Computed values

We ran PBEsol+DMFT at 600 K with U = 5.7 eV, paramagnetic on rhombohedral LaTi15O24 (space group No. 148) (u: 5.7, double counting: following, bands: pbesol, kelvin: 600) and found that its paramagnetic DMFT band gap is 0.7 eV, its largest screened local moment along one axis from paramagnetic DMFT is 0.96 Bohr magnetons and its largest instantaneous local magnetic moment along one axis from DMFT is 1.33 Bohr magnetons. When Sr4Mg3Ag2 (space group C2/m) is calculated with DFT-r2SCAN, the elastic modulus c11 is 27.0 GPa, the elastic modulus c12 is 22.1 GPa, the elastic modulus c13 is 13.2 GPa, the elastic modulus c22 is 33.8 GPa, the elastic modulus c23 is 18.9 GPa and the elastic modulus c33 is 32.8 GPa. When triclinic C32H26Mn2N4O10 (space group No. 2) is calculated with r2SCAN+rVV10, the n-type DOS effective mass is 3.5 m0, the electron effective density of states (Nc) at 300 K is 1.7e+20 per cm³, the CB1–CB2 separation within the CBM spin channel is 0.13 eV, the absolute energy difference between the majority- and minority-spin conduction band edges is 0.10 eV, the hole effective mass m_h* is 18 m0 and the valence-band density-of-states effective mass is 6.2 m0. We ran r2SCAN with HSE06 band edges on O on the N site (ON) in 3R β-CuSCN and found that its unpaired electron count at charge +1 is 0.00, its unpaired electron count at charge 0 is 1 and its unpaired electron count at charge -1 is 0.00. We ran WC on the (001) face of tetragonal LaPd4Ge2 (space group No. 136) (thickness t = 7.9 Å) and found that its E_vac − E_F is 3.78 eV. When the (01-12) face of rhombohedral Li3Al2 (space group No. 166) (Li-terminated, with Li and Al beneath and, on the other side, Li-terminated, with Al beneath) is calculated with DFT-r2SCAN, the mean specific surface energy is 0.88 J m⁻² and the isotropic part of the mean tensile surface stress is 0.3 N/m. We ran a model fitted to full electron-phonon transport (PBEsol, on bands fitted to HSE06's) on BeTe (space group F-43m) and found that its maximum n-type power factor (direction-averaged, from a model fitted to full matrix elements) is 52 μW/(cm K²). When orthorhombic Y2CoIr2 (space group No. 71) is calculated with DFT-r2SCAN, the volume is 19.5 Å³ per atom. When monoclinic ZrTiN2 (space group No. 12) (uniaxial [100] strain of -3%) is calculated with DFT-r2SCAN, the volume is 10.8 Å³ per atom. When Rb2MnNp2S6 (space group C2/m) is calculated with r2SCAN+rVV10, the calculated E_gap is 1.00 eV. We ran HSE12s on cubic MnRuCoSn (space group No. 216) and found that its magnetization M is 1.35 Bohr magnetons per atom. We ran B3LYP on delafossite-type CuTaN2 and found that its calculated E_gap is 2.01 eV. Measurements on it find a band gap of 1.5 eV (delafossite, powder, diffuse reflectance). We ran HSE03 on the (11-20) face of hexagonal YbHg2 (space group No. 191) (thickness t = 9.7 Å) and found that its calculated E_gap is 0.00 eV. We ran DFT-HSE06 on trigonal Ba2Cu6In (space group No. 164) (at the lattice parameters of Ba2Ag6In) and found that its calculated E_gap is 0.00 eV. When Ba6In2Bi (space group Immm) is calculated with DFT-r2SCAN, the convex hull distance ΔE_hull is 86 meV per atom, the cohesive energy of the solid is 2.70 eV/atom, the density is 4.91 g/cm3 and the SOC-corrected formation energy is -0.548 eV/atom. When BeMgZn2S4 (space group P-42m) is calculated with DFT (LDA), the hole eff. mass (directional harmonic avg.) is 0.517 m0, the VRH shear modulus G is 34.92 GPa, the Hill-averaged Young's modulus is 91.77 GPa, the ω_max(Γ) of the simulation cell is 513.6 cm^-1, the energy of mixing ΔE_mix (reference states: BeZn3S4 and BeMg3S4, both in space group P-43m) is 9.549 meV per atom and the isotropic Poisson ratio (VRH) is 0.314.